Simulation summary

formula & space group & theory & vibrational contribution to the entropy at 50 K [J/(mol K)] & vibrational contribution to the entropy at 100 K [J/(mol K)] & vibrational contribution to the entropy at 200 K [J/(mol K)] & vibrational contribution to the entropy at 298 K [J/(mol K)] & vibrational contribution to the entropy at 600 K [J/(mol K)] & vibrational contribution to the entropy at 1000 K [J/(mol K)] & observed \\
\hline
Al$_{2}$MgTe$_{3}$Se & No. 1 & r2SCAN+rVV10 & 41.3 & 99.4 & 188.3 & 250.6 & 366.8 & 455.0 & - \\
inverse spinel Fe$_{2}$CuO$_{4}$ & No. 74 & r2SCAN+U & 5.6 & 26.6 & 81.2 & 129.5 & 235.9 & 321.3 & Fe2CuO4 (phase not stated): standard entropy = 141 J/(mol K) \\
Mg$_{3}$N$_{2}$ & No. 194 & r2SCAN & 2.5 & 13.5 & 47.5 & 80.0 & 154.0 & 214.5 & Mg3N2 (Ia-3): standard entropy = 87.9 J/(mol K) (298 K) \\
BiLaO$_{4}$ & No. 15 & r2SCAN & 12.0 & 39.6 & 94.8 & 139.8 & 233.4 & 307.2 & - \\
Mn$_{4}$Cu$_{3}$SrO$_{12}$ & No. 204 & r2SCAN+U & 8 & 54 & 192 & 326 & 624 & 866 & - \\
RhMnSrO$_{6}$ & No. 149 & r2SCAN & 12.6 & 44.1 & 111.6 & 171.9 & 306.0 & 414.9 & - \\
pyrochlore Sn$_{2}$Tm$_{2}$O$_{7}$ & - & r2SCAN & 19 & 63 & 154 & 231 & 397 & 530 & - \\
RhZnCuF$_{6}$ & No. 102 & r2SCAN & 18.0 & 64.8 & 159.3 & 232.2 & 377.1 & 488.7 & - \\
Zn$_{2}$Tm & No. 74 & r2SCAN & 15.9 & 47.1 & 91.5 & 120.0 & 171.3 & 209.4 & - \\
layered perovskite Nb$_{2}$Ca$_{2}$O$_{7}$ & No. 4 & r2SCAN & 10 & 47 & 138 & 213 & 380 & 513 & standard entropy = 212.4 J/(mol K) (298.15 K, relaxation calorimetry) \\
Pt$_{2}$Nb & No. 71 & r2SCAN & 11.4 & 39.6 & 82.8 & 111.0 & 162.3 & 200.1 & - \\
FeEu$_{2}$H$_{6}$ & No. 225 & r2SCAN & 18.0 & 49.5 & 97.2 & 133.2 & 227.7 & 320.4 & - \\
CrInF$_{6}$ & No. 148 & r2SCAN+U & 12.8 & 48.8 & 122.4 & 182.4 & 307.2 & 405.6 & - \\
coldwellite (Ag$_{2}$Pd$_{3}$S) & - & r2SCAN & 44.4 & 107.4 & 192.6 & 247.8 & 349.2 & 424.8 & - \\
Ba3CrHf2O9 & C2/m & r2SCAN+U & 26 & 94 & 236 & 350 & 584 & 768 & - \\
AuCN & No. 183 & r2SCAN+rVV10 & 16.5 & 34.2 & 62.1 & 82.8 & 125.4 & 159.3 & - \\
GaEr$_{3}$S$_{6}$ & No. 36 & r2SCAN & 33 & 101 & 223 & 310 & 476 & 601 & - \\
Y2OS2 & P21/c & r2SCAN & 8.5 & 35.0 & 89.0 & 130.5 & 211.5 & 274.0 & - \\
Ta$_{3}$FeS$_{6}$ & No. 182 & r2SCAN & 19 & 68 & 173 & 254 & 417 & 541 & - \\
ZnCu$_{2}$SiSe$_{4}$ & No. 31 & r2SCAN & 36.0 & 101.6 & 206.4 & 277.6 & 412.0 & 512.8 & - \\
CoNiFrF$_{6}$ & No. 74 & r2SCAN+U & 38.7 & 91.8 & 187.2 & 259.2 & 404.1 & 515.7 & - \\
MoFe$_{2}$O$_{4}$ & No. 12 & r2SCAN+U & 5.6 & 27.3 & 81.9 & 130.9 & 237.3 & 322.7 & - \\
IrNiF$_{6}$ & No. 163 & r2SCAN+U & 12.8 & 47.2 & 120.0 & 180.0 & 304.8 & 403.2 & - \\
CrLiRb$_{2}$I$_{6}$ & No. 12 & r2SCAN+U+rVV10 & 130 & 256 & 411 & 507 & 679 & 806 & - \\